## ordered Si0.5Ge0.5 (C2/c), (0 0 1)-oriented surface, 5.6 Å layer with hydrogen surface passivation
HSE06@PBE results
calculated band gap Eg: 2.81 eV
measured: Si0.5Ge0.5 (alloy, amorphous): optical gap 1.43 eV (film, hydrogenated a-Si,Ge:H, about 50 at.% Ge, magnetron sputtered, Tauc plot)

## Cs2Sn2Cl3Br3 (P-4m2)
LAK results
calculated band gap Eg: 1.21 eV
measured: CsSnCl1.5Br1.5 (alloy, Pm-3m): band gap 2.26 eV (diffuse reflectance)

## Co2Ni3Ga6 (P4/mmm)
r2SCAN meta-GGA results
calculated band gap Eg: 0.00 eV

## Ba2NCl (R-3m)
HSE06 hybrid DFT results
calculated band gap Eg: 1.89 eV

## zincblende AlP, -0.5% equibiaxial strain in (001)
GW (G0W0 from PBE) results
calculated band gap Eg: 2.27 eV
measured: unstrained AlP (F-43m): band gap 2.45 eV (300 K, indirect absorption edge)

## SrGaGeH (P3m1)
PW91 results
calculated band gap Eg: 0.31 eV

## periclase (MgO), +3% biaxial strain parallel to (001), zero out-of-plane strain
RPBE+D3 results
calculated band gap Eg: 4.21 eV
measured: unstrained MgO (Fm-3m): band gap 7.7 eV (direct, optical)

## IrCS4 (P2_1/c), -0.75% strain applied along the [100] axis
GGA-PBEsol results
calculated band gap Eg: 0.00 eV

## ordered BaSe0.5S1.5 (P1)
r²SCAN+rVV10 results
calculated band gap Eg: 1.49 eV

## BaTaSe3 (P6_3/mmc)
HSEsol results
calculated band gap Eg: 0.00 eV

## ordered Hf0.5Zr0.5N (R3m)
HSE06 hybrid DFT results
calculated band gap Eg: 0.00 eV

## LiAlAs2O7 (C2)
HSE06 hybrid DFT results
calculated band gap Eg: 5.65 eV

## TaRh2B2 (P31)
GGA-PBEsol results
calculated band gap Eg: 0.00 eV

## ordered Zn0.5Cd0.5Te (P-4m2)
r²SCAN0 results
calculated band gap Eg: 2.81 eV

## Ga2HfO5 (Cmcm)
HSE06 hybrid DFT results
calculated band gap Eg: 5.21 eV

## Rb3YP2 (Ibam)
HSE06 hybrid DFT results
calculated band gap Eg: 1.41 eV